First-principles data

Q: What does DFT (r2SCAN) give for SrCaRu2Si2 [P4mm, No. 99]?
A: The shear modulus is 40.7 GPa, the Young's modulus is 97.7 GPa, the Poisson ratio is 0.20, the density is 4.98 g/cm³, the hydrostatic bulk modulus is 38.6 GPa and the universal anisotropy index is 3.0.

Task: estimate the DFT (r2SCAN) result for BiScF6 [R-3, No. 148] (remark: without LO-TO splitting).
Answer: top optical phonon 576 cm⁻¹

Q: What does r2SCAN+rVV10 give for the 2D heterostructure MoTe2/WSe2?
A: The binding energy is 17.3 meV/Å², the spacing is 3.73 Å and the interface dipole is -0.0392 eV.

Task: estimate the DFT (r2SCAN) result for Fe2RhPt [Cmmm, No. 65].
Answer: sizes of spin moments (with spin-orbit coupling, Fe) 3.33 μB

Task: estimate the r2SCAN+rVV10 result for the InSe2(11-2) surface [C2/m, No. 12] (terminated by 2 Se over In, from the bulk band edges).
Answer: surface electron affinity 5.2 eV

Task: estimate the r2SCAN+rVV10 result for C4H12Cu2F4N2O4 [C2/c, No. 15].
Answer: elastic constant (C46) 2.0 GPa

Q: What does DFT (PBEsol) give for LuMgTi4Co6 [I4/mmm, No. 139]?
A: The volume is 13 Å³ per atom.

Task: estimate the PET-OMAD-S (machine-learned potential) result for cubic SrCl2.
Answer: shear modulus (Hill average) 14.53 GPa, Young's modulus (Hill average) 38.50 GPa, elastic constant C11 54.95 GPa, elastic constant C12 35.21 GPa, elastic constant C13 19.54 GPa and elastic constant C33 70.71 GPa
Experiment gives it a shear modulus of 14.69 GPa (fluorite, 300 K, Hill average from single-crystal constants, resonance), a C11 of 70.2 GPa and a C12 of 17.3 GPa (195 K, ultrasonic pulse echo).

Q: What does DFT (r2SCAN) give for BaCa2Pd [Cmcm, No. 63]?
A: The states at the Fermi level is 0.49 per eV per atom.

Task: estimate the HSE06 + spin-orbit coupling result for electrons in AgRhSe2 [R-3m].
Answer: Seebeck coefficient at 300 K (doping 1e+18 per cm³) -479 μV/K, Seebeck coefficient at 300 K (doping 1e+19 per cm³) -284 μV/K, Seebeck coefficient at 300 K (doping 1e+20 per cm³) -115 μV/K and Seebeck coefficient at 300 K (doping 1e+21 per cm³) -30 μV/K

Q: What does DFT (LDA) give for Sc4FeZn3 [P4/mmm, No. 123]?
A: The density of states within about 0.2 eV of the Fermi level is 0.812 states/eV per atom.

Task: estimate the DFT (r2SCAN) result for La2AuGa [Amm2].
Answer: field gradient Vzz (Ga) 2.86 ×10²¹ V/m², field gradient's asymmetry (Ga) 0.20, quadrupole coupling size (Ga) 11.8 MHz and highest NQR line (Ga) 5.95 MHz

Q: What does DFT (r2SCAN) give for HfTa5Mo6 [Immm]?
A: The unscreened plasma energy of free electrons is 7.06 eV, the least unscreened plasma energy over polarisations is 6.62 eV, the lowest plasmon is 14.77 eV, the plasmonic quality −ε1/ε2 at 633 nm is 0.17, the sunlight absorbed by an opaque piece is 33 % and the daylight through a 10 nm film is 28 %.

Task: estimate the DFT (r2SCAN) result for Au3VSe4 [P-43m, No. 215] (-0.75% biaxial strain parallel to (110)).
Answer: calculated band gap 0.7 eV

Task: estimate the r2SCAN with HSE06 band edges result for a chromium dopant on a tungsten site (Cr_W) in Ag2W2O7 [P-1, No. 2] (Wyckoff 2i, at 0.23 0.25 0.72 in direct coordinates).
Answer: unpaired electrons (charge 0) 0.00, unpaired electrons (charge -1) 1 and unpaired electrons (charge -2) 2

Task: estimate the B3LYP result for NaBrO3 [P213, No. 198].
Answer: calculated band gap 6.7 eV
When it is measured, the optical gap is 4.85 eV (single crystal, fundamental absorption, indirect transitions, optical absorption).

Q: What does r2SCAN+D3(BJ) give for AsNS2F6 [C2/m] (at 1 GPa)?
A: The longest distance from As to its first shell of neighbours is 1.741 Å and the change in volume is -4.870 %.

Task: estimate the r2SCAN + spin-orbit coupling result for holes in Ba2BiNbO6 [R-3].
Answer: Seebeck coefficient at 600 K (doping 1e+18 per cm³) 599 μV/K, Seebeck coefficient at 600 K (doping 1e+19 per cm³) 402 μV/K, Seebeck coefficient at 600 K (doping 1e+20 per cm³) 215 μV/K and Seebeck coefficient at 600 K (doping 1e+21 per cm³) 83 μV/K

Task: estimate the DFT (r2SCAN) result for Zr2Nb2Cu [I4/mmm].
Answer: density 7.677 g/cm³, mean distance to the nearest neighbour 2.838 Å, lattice constant a 3.343 Å, lattice constant c 16.71 Å and mean distance from the Cu site to its 8 nearest neighbours 2.865 Å

Task: estimate the DFT (r2SCAN) result for Pr2Ni2Sn [Immm].
Answer: mean Bader charge (Pr) 1.32 e, mean Bader charge (Ni) -0.85 e and mean Bader charge (Sn) -0.93 e

Q: What does DFT (r2SCAN) give for the (010) surface of PN2H [P212121] (ending in N over H, from the bulk band edges)?
A: The surface ionization energy is 7.5 eV.

Q: What does r2SCAN+U give for Sr3Ni2O6 [I4/mmm, No. 139]?
A: The net moment is 0.0 μB per atom.

Q: What does DFT (r2SCAN) give for Zr6RuBi2 [P-62m, No. 189]?
A: The resistivity times mean free path along worst axis is 39.3 ×10⁻¹⁶ Ω m².

Q: What does HSEsol give for CaSb2TiO6 [R3, No. 146]?
A: The calculated smallest direct gap is 4.009 eV.